First-principles data

Compound; Space group; Case; Method; Remark; Result; observed
monoclinic ordered ZnSnSb₀.₅P₁.₅; C2; -; r2SCAN+rVV10; -; bulk modulus B 68 GPa; -
PbMg23Zn8S32; P-42m; -; r2SCANh; -; E_form -1.45 eV per atom; -
AuAg3In2; P3m1; -; DFT (PBEsol); -; density of electronic states g(E) within roughly 0.4 eV on either side of the Fermi level 0.314 states/eV per atom; -
rhombohedral BaB₂GeO₆; R-3; -; HSE06 hybrid DFT; -; average volume per atom 11.7 Å³/atom; -
rhombohedral BiSc₃(BO₃)₄; R3; -; r2SCAN meta-GGA; -; "electron self-trapping energy 1.14 eV; depth of the electron polaron state below the conduction band minimum 2.66 eV; electron self-trapping energy at a metal or metalloid site 1.14 eV"; -
tetragonal TaV₅Pt₂; P-4m2; -; r2SCAN meta-GGA; -; magnetization M 0.00 μB per atom; -
La12Rh6Sn; Im-3; 119Sn Mössbauer spectrum; r2SCAN meta-GGA; -; "Sn isomer shift δ (vs. CaSnO₃ or SnO₂) 1.89 mm/s; electric quadrupole splitting at the tin nucleus 0.00 mm/s"; -
orthorhombic La₃CuAl₄; Pmmn; -; r2SCAN meta-GGA; -; average volume per atom 24.9 Å³/atom; -
cubic ZrNiRuAl; F-43m; -; r2SCAN meta-GGA; -; bulk modulus B 177 GPa; -
tetragonal BaPd₂Al₂; I4/mmm; -; r2SCAN meta-GGA; -; "rigidity modulus 20.4 GPa; Young's modulus 54.0 GPa; Poisson ratio 0.32; theoretical density 6.11 g/cm³; bulk modulus 48.5 GPa; universal anisotropy index A^U 1.1"; -
cubic Mn₃Sn; Fm-3m; -; r2SCAN meta-GGA; -; "Im ε_inter at ħω = 3 eV 12; Im ε_inter at ħω = 5 eV 11"; -
tetragonal ordered Ga₀.₄Al₀.₆N; I4/mmm; at p = 8 GPa; DFT (PBEsol); -; "softest optical mode frequency at q = 0 (negative if unstable) 148.0 cm-1; average lattice thermal conductivity at 300 K 31.85 W/m-K; phonon thermal conductivity perpendicular to the c-axis at 300 K 35.03 W/m-K; directionally averaged lattice thermal conductivity at 300 K without isotope scattering 32.09 W/m-K"; -
Fe5Co3; I4/mmm; (100) surface, 7.9 Å film; HSE06 hybrid DFT; doubtful: it includes the strain energy of another functional's geometry; specific surface energy 2.41 J/m2; -
monoclinic antimony trifluoride; C2/m; -; r2SCAN+rVV10; -; "main component Vzz of the EFG tensor at Sb -37.6 ×10²¹ V/m²; electric field gradient asymmetry η at the antimony nucleus 0.03; abs(CQ) for Sb 493 MHz; highest nuclear quadrupole resonance frequency of antimony 148 MHz"; SbF3 (Ama2): field gradient asymmetry = 0.052 (for Sb, at 298 K, by nuclear quadrupole resonance), quadrupole coupling = 527.1 MHz (for Sb, for ¹²¹Sb, at 298 K, by nuclear quadrupole resonance)
hexagonal La₂Be₃₀Si₃; P-6; -; r2SCAN meta-GGA; -; "rigidity modulus 111 GPa; Young's modulus 248 GPa"; -
delafossite CuGaO2; R-3m; -; r2SCAN+U; -; "a-axis lattice thermal conductivity κ_lat at 300 K (r2SCAN+U, phonon BTE) 23.17 W/m-K; b-axis κL at 300 K from the phonon BTE with r2SCAN+U 23.17 W/m-K; r²SCAN+U Boltzmann transport lattice thermal conductivity κ_lat along [001] at 300 K 39.05 W/m-K; largest principal value of the r2SCAN+U BTE lattice thermal conductivity tensor at 300 K 39.05 W/m-K; r2SCAN+U BTE phonon MFP at 50% thermal conductivity accumulation at 300 K 114.2 nm; average lattice thermal conductivity of the isotopically pure crystal at 300 K (BTE, r2SCAN+U) 28.94 W/m-K"; -
Ti3NiIr2Ga2Al; Amm2; -; r2SCAN meta-GGA; -; computed energy gap including spin-orbit interaction 0.00 eV; -
orthorhombic NaAgSnI₄; Imma; 119Sn Mössbauer parameters; r2SCAN+rVV10; -; "Sn isomer shift δ (vs. CaSnO₃ or SnO₂) 4.06 mm/s; electric quadrupole splitting at the tin nucleus 0.26 mm/s; main component Vzz of the EFG tensor at Sn -3.08 ×10²¹ V/m²; electric field gradient asymmetry η at the tin nucleus 0.35"; -
rhombohedral CaSc₃In₄; R-3m; -; r2SCAN meta-GGA; -; g(EF) 0.66 per eV per atom; -
hexagonal Nb₂CSe; P6₃/mmc; -; r2SCAN meta-GGA; -; ρλ along the worst axis 35.6 ×10⁻¹⁶ Ω m²; -
rhombohedral ScZrSb₂; R-3m; -; r2SCAN+rVV10; -; "Bader volume averaged over Sc sites 12.1 Å3; Bader volume averaged over Zr sites 16.3 Å3; Bader volume averaged over Sb sites 35.4 Å3"; -
C8H6Se2; P21/c; -; HSE06+D3(BJ); -; average volume per atom 11.9 Å³/atom; -
monoclinic GeSi₂O₆; C2/c; -; r2SCAN meta-GGA; -; "high-frequency edge of the phonon DOS 1216 cm-1; highest longitudinal-optic mode frequency at the Brillouin zone centre 1216 cm-1; average phonon frequency 520 cm-1; Debye temperature from the mean phonon frequency 997 K; largest phonon DOS gap 176 cm-1; zero-point energy correction 96.7 meV/atom"; -
rhombohedral Sr₆HoSc(BO₃)₆; R-3; -; r2SCAN meta-GGA; -; static dielectric constant 11.1; -